First-principles data

* Zn2SSe [#156]: PBEsol lowest zone-centre optic mode frequency (negative when imaginary) 61.04 1/cm, mean linear thermal expansivity at 300 K 6.938 ppm/°C, CTE perpendicular to c at 300 K 7.437 ppm/°C, CTE ∥ c at 300 K 5.940 ppm/°C, mode-averaged Grüneisen parameter at T = 300 K 0.798, isobaric heat capacity Cp at T = 300 K 92.96 J/(mol K)
* NaNbO2 [P63/mmc]: PBEsol lowest zone-centre optic mode frequency (negative when imaginary) 76.72 1/cm, mean linear thermal expansivity at 300 K 9.384 ppm/°C, CTE perpendicular to c at 300 K 6.555 ppm/°C, CTE ∥ c at 300 K 15.04 ppm/°C, mode-averaged Grüneisen parameter at T = 300 K 1.475, isobaric heat capacity Cp at T = 300 K 77.80 J/(mol K)
* NaYS2 [#166]: PBEsol lowest zone-centre optic mode frequency (negative when imaginary) 128.3 1/cm, mean linear thermal expansivity at 300 K 17.10 ppm/°C, CTE perpendicular to c at 300 K 12.41 ppm/°C, CTE ∥ c at 300 K 26.46 ppm/°C, mode-averaged Grüneisen parameter at T = 300 K 1.393, isobaric heat capacity Cp at T = 300 K 94.76 J/(mol K)
* niggliite (PtSn): PET-OMAD-S (machine-learned potential) lowest zone-centre optic mode frequency (negative when imaginary) 79.42 1/cm, mean linear thermal expansivity at 300 K 9.897 ppm/°C, CTE perpendicular to c at 300 K 12.61 ppm/°C, CTE ∥ c at 300 K 4.473 ppm/°C, mode-averaged Grüneisen parameter at T = 300 K 1.956, isobaric heat capacity Cp at T = 300 K 49.26 J/(mol K) [lab value: heat capacity = 50.2 J/(mol K) (298.15 K)]
* CaH2 [#225]: PBEsol lowest zone-centre optic mode frequency (negative when imaginary) 693.9 1/cm, mean linear thermal expansivity at 300 K 12.98 ppm/°C, mode-averaged Grüneisen parameter at T = 300 K 1.068, isobaric heat capacity Cp at T = 300 K 39.27 J/(mol K), entropy (298.15 K) 36.15 J/(mol K) [lab value: CaH2 (Pnma): heat capacity = 41 J/(mol K) (single crystal, 298 K), standard entropy = 42 J/(mol K) (298.15 K)]
* LuAu2 [#139]: PBEsol lowest zone-centre optic mode frequency (negative when imaginary) 88.57 1/cm, mean linear thermal expansivity at 300 K 12.43 ppm/°C, CTE perpendicular to c at 300 K 12.89 ppm/°C, CTE ∥ c at 300 K 11.51 ppm/°C, mode-averaged Grüneisen parameter at T = 300 K 2.201, isobaric heat capacity Cp at T = 300 K 75.96 J/(mol K)
* rutile-type OsO2: PET-OMAD-S (machine-learned potential) lowest zone-centre optic mode frequency (negative when imaginary) 155.2 1/cm, mean linear thermal expansivity at 300 K 2.361 ppm/°C, mode-averaged Grüneisen parameter at T = 300 K 0.701, isobaric heat capacity Cp at T = 300 K 54.24 J/(mol K), entropy (298.15 K) 52.68 J/(mol K) [lab value: linear thermal expansion coefficient = 0 10⁻⁶/K (rutile, along c, 298 K), heat capacity = 13.646 cal/(mol K) (298 K), standard entropy = 51.882 J/(mol K) (298 K)]
* LiI [#186]: PET-OMAD-S (machine-learned potential) lowest zone-centre optic mode frequency (negative when imaginary) 26.38 1/cm, mean linear thermal expansivity at 300 K 39.68 ppm/°C, CTE perpendicular to c at 300 K 41.71 ppm/°C, CTE ∥ c at 300 K 35.63 ppm/°C, mode-averaged Grüneisen parameter at T = 300 K 1.429, isobaric heat capacity Cp at T = 300 K 48.82 J/(mol K) [lab value: LiI (Fm-3m): linear thermal expansion coefficient = 58 10⁻⁶/K (273 K); LiI (NaCl structure, Fm-3m): linear thermal expansion coefficient = 59 10⁻⁶/K (298 K, dilatometer), Grüneisen parameter = 2.19 (from thermal data); LiI (fcc): heat capacity = 51 J/(mol K) (298 K)]
* TiAl3-type NbGa3: PBEsol lowest zone-centre optic mode frequency (negative when imaginary) 90.32 1/cm, mean linear thermal expansivity at 300 K 11.12 ppm/°C, CTE perpendicular to c at 300 K 10.62 ppm/°C, CTE ∥ c at 300 K 12.10 ppm/°C, mode-averaged Grüneisen parameter at T = 300 K 1.811, isobaric heat capacity Cp at T = 300 K 96.32 J/(mol K)
* NbAs [#109]: PBEsol lowest zone-centre optic mode frequency (negative when imaginary) 150.3 1/cm, mean linear thermal expansivity at 300 K 6.215 ppm/°C, mode-averaged Grüneisen parameter at T = 300 K 1.487, isobaric heat capacity Cp at T = 300 K 45.94 J/(mol K), entropy (298.15 K) 53.62 J/(mol K) [lab value: heat capacity = 46.08 J/(mol K) (Weyl semimetal phase, single crystal, 300 K, thermal relaxation calorimetry)]
* Pd2Cd3 [#164]: PBEsol lowest zone-centre optic mode frequency (negative when imaginary) 83.53 1/cm, mean linear thermal expansivity at 300 K 13.69 ppm/°C, mode-averaged Grüneisen parameter at T = 300 K 1.981, isobaric heat capacity Cp at T = 300 K 125.45 J/(mol K), entropy (298.15 K) 215.00 J/(mol K)
* 2H-AgAlO2: PBEsol lowest zone-centre optic mode frequency (negative when imaginary) 48.60 1/cm, mean linear thermal expansivity at 300 K 7.205 ppm/°C, CTE perpendicular to c at 300 K 9.010 ppm/°C, CTE ∥ c at 300 K 3.595 ppm/°C, mode-averaged Grüneisen parameter at T = 300 K 1.303, isobaric heat capacity Cp at T = 300 K 74.20 J/(mol K)
* calcite-type ScBO3: PET-OMAD-S (machine-learned potential) lowest zone-centre optic mode frequency (negative when imaginary) 185.8 1/cm, mean linear thermal expansivity at 300 K 6.067 ppm/°C, mode-averaged Grüneisen parameter at T = 300 K 1.091, isobaric heat capacity Cp at T = 300 K 80.75 J/(mol K), entropy (298.15 K) 70.60 J/(mol K) [lab value: linear thermal expansion coefficient = 9.72 10⁻⁶/K (calcite type, along c, 298 K)]
* AlCu [#166]: PBEsol lowest zone-centre optic mode frequency (negative when imaginary) 171.7 1/cm, mean linear thermal expansivity at 300 K 17.04 ppm/°C, CTE perpendicular to c at 300 K 20.82 ppm/°C, CTE ∥ c at 300 K 9.475 ppm/°C, mode-averaged Grüneisen parameter at T = 300 K 2.103, isobaric heat capacity Cp at T = 300 K 47.70 J/(mol K) [lab value: AlCu (body-centred orthorhombic): linear thermal expansion coefficient = 11.9 10⁻⁶/K; AlCu (C2/m): linear thermal expansion coefficient = 11.9 10⁻⁶/K, heat capacity = 48.2 J/(mol K) (298 K)]
* OsS2 [#58]: PBEsol lowest zone-centre optic mode frequency (negative when imaginary) 129.4 1/cm, mean linear thermal expansivity at 300 K 5.772 ppm/°C, mode-averaged Grüneisen parameter at T = 300 K 1.451, isobaric heat capacity Cp at T = 300 K 62.67 J/(mol K), entropy (298.15 K) 61.50 J/(mol K) [lab value: OsS2 (Pa-3): standard entropy = 13 cal/(mol K) (298 K); OsS2 (cubic, Pa-3): heat capacity = 62.18 J/(mol K) (298 K)]
* Al2BP3 [#156]: PBEsol lowest zone-centre optic mode frequency (negative when imaginary) 88.17 1/cm, mean linear thermal expansivity at 300 K 3.481 ppm/°C, CTE perpendicular to c at 300 K 5.001 ppm/°C, CTE ∥ c at 300 K 0.440 ppm/°C, mode-averaged Grüneisen parameter at T = 300 K 0.545, isobaric heat capacity Cp at T = 300 K 117.18 J/(mol K)